First-principles data

HSE06 gives BeZn3O4 in I-42m (at 5 GPa) (remark: without LO-TO splitting) a highest zone-center phonon of 703 cm⁻¹. r²SCAN predicts that YMn3Ni2 in Cmmm has a colour CIELAB (L*) of 79, a colour CIELAB (a*) of 1, a colour CIELAB (b*) of 3 and a colour CIELAB (C*) of 3. PBEsol gives a neutral vacancy on the C sublattice in antiperovskite AlCo3C (35-atom supercell) a density of states within about 0.4 eV of the Fermi level of 0.746 states/eV per atom, a spin polarisation near the Fermi level of -11.15 %, a net spin moment of the cell of 3.904 μB and a largest spin moment on one atom of 0.382 μB. PBEsol gives a Ta3HfSi2(110) slab in Fmm2, #42 (d_slab = 8.8 Å) a work function of 3.97 eV. PET-OMat-S (machine-learned potential) predicts that Bi2Co2VTi in P-4m2, #115 has a lowest optical phonon at the zone centre (negative if imaginary) of 49.31 cm⁻¹. HSE06 gives P on C's site in rhombohedral B4C in R-3m (site 3a at 0 0 0) a transition level above valence band (+1/0) of 1.50 eV and a transition level below conduction band (+1/0) of 1.03 eV. r²SCAN predicts that GaAlPSb in P3m1 has a hole mass (harmonic mean over directions) of 0.186 m_e. r2SCAN+rVV10 with HSE06 band edges predicts that a monoclinic CuAl(001)/orthorhombic CaZrO3(001) Schottky contact, coincidence cell 2 (remark: this method failed a lab check: a barrier's change between two metals on one substrate) has an electron barrier of 1.31 eV and a hole barrier of 4.32 eV. PBEsol predicts that B11 AuTi in P4/nmm, #129 has a lattice constant a of 3.306 Å and a lattice constant c of 6.011 Å. In the lab, it shows a = 3.335, c = 6.028 Å. evGW0@PBEsol gives CdPb3S4 in P-43m, #215 a calculated band gap of 1.46 eV. HSE06 predicts that antimony trisulfide in R-3m, #166 has a calculated least direct gap of 0.78 eV, a calculated band gap with spin-orbit coupling of 0.68 eV and a calculated least direct gap with spin-orbit coupling of 0.68 eV. Experimentally, Sb2S3 (Pnma) has a smallest direct gap of 1.72 eV (single crystal, direct, optical absorption) and a band gap of 1.78 eV (direct). r²SCAN predicts that PuRh3B2 in P6/mmm has a magnetic moment of 0.00 μB per atom. r²SCAN predicts that Ba2Mg7F18 in P-1 has a highest polar longitudinal frequency of 618 cm-1. r2SCAN with HSE06 band edges gives an O interstitial in Sr2Sc2B4O11 in P-1, #2 (remark: further charges may be stable) a unpaired electrons (charge 0) of 0.00, a unpaired electrons (charge -1) of 1 and a unpaired electrons (charge -2) of 0.00. r2SCAN+rVV10 with HSE06 band edges predicts that N at the As position in BaAs2 in Pc, #7 (Wyckoff position 2a at (0.9, 0.35, 0.71), chemical potentials most favourable to the defect) has a formation energy with Fermi level at valence band top (charge 0) of 1.97 eV and a formation energy with Fermi level at valence band top (charge -2) of 3.96 eV. PBEsol predicts that CdHfF6 in P4/mmm (P4/mmm order with 33% unlike pairs) has a reflectance at 589 nm of 3.046 %, a refractive index at 589 nm of 1.423, an extinction coefficient at 589 nm of 0.002, a refractive index at 193 nm of 1.654 and an extinction coefficient at 193 nm of 0.242. r²SCAN predicts that Ba2CeThN4 in P2/m has an electron density of states mass of 0.53 m_e, an effective density of conduction states at 300 K of 9.8e+18 per cm³, a distance to the next conduction band of 0.10 eV, a hole mass of 0.77 m_e, a hole density of states mass of 1.7 m_e and an effective density of valence states at 300 K of 5.5e+19 per cm³. HSE06 gives Ga at the Cd position adjacent to a H interstitial in zincblende cadmium telluride a transition level above valence band (+2/0) of 0.62 eV and a transition level below conduction band (+2/0) of 0.90 eV. HSE06 predicts that an IrBa2O5(001) slab in Pnma, #62 (terminated by Ba over O, from the bulk band edges) has a surface electron affinity of 2.36 eV. r2SCAN+rVV10 shifted to the HSE06 gap gives HfBaTe3 in Pnma, #62 a refractive index at 589 nm (along a) of 3.88, a refractive index at 589 nm (along b) of 3.80 and a refractive index at 589 nm (along c) of 4.05. PBEsol gives a (101) film of Zr2Ge (about 10 Å thick, with Si for the outermost Ge) a density of states within about 0.2 eV of the Fermi level of 0.815 states/eV per atom. r²SCAN gives CuZrSi2 in P4/nmm, #129 a plasma energy (a) of 4.7 eV and a plasma energy (c) of 3.4 eV. PET-OMat-S (machine-learned potential) gives AgNi5 in P4/mmm, #123 a bulk modulus of 173 GPa. r²SCAN gives TiCaLi2O4 in I-42m, #121 a formation energy of -2.93 eV per atom. HSE06 predicts that CsKNbVN4 in F-43m (1 + 1 superlattice) has a calculated band gap of 1.90 eV. r2SCAN+rVV10 shifted to the HSE06 gap predicts that HfSe2Cl12 in Fdd2 has a refractive index at long wavelengths of 2.08, an electronic permittivity of 4.31, a refractive index at 589 nm of 2.17, a birefringence at long wavelengths of 0.037, a birefringence at 589 nm of 0.039 and a Abbe number of 15. r²SCAN predicts that Rh2Ti3 in P4/mmm, #123 has a magnetic moment of 0.00 μB per atom. r²SCAN gives MnNbB4 in P6/mmm, #191 an electrons per atom (filled shells, Nb 4d) of 4.1, a band centre from the Fermi level (filled shells, Nb 4d) of -4.54 eV, an electrons per atom (filled shells, Mn 3d) of 5.7, a band centre from the Fermi level (filled shells, Mn 3d) of -3.44 eV, an electrons per atom (filled shells, B 2p) of 2.6 and a band centre from the Fermi level (filled shells, B 2p) of -6.18 eV. r²SCAN predicts that Os4Ho3Si13 in Pm-3n, #223 has a plasma frequency of 1.92 eV, a rms Fermi velocity of 2.93 ×10⁵ m/s and a resistivity times mean free path of 40.4 ×10⁻¹⁶ Ω m². r²SCAN gives OsNa5O6 in C2/m, #12 an electron effective mass of 4.10 electron masses. HSE06 predicts that LiCaBi in Pnma has a calculated smallest direct gap of 1.004 eV. r2SCAN+rVV10 shifted to the HSE06 gap gives H5O9AgS2 in P21/c, #14 a refractive index at 589 nm (at 27° from a) of 1.57, a refractive index at 589 nm (along b) of 1.61 and a refractive index at 589 nm (at 42° from c) of 1.64.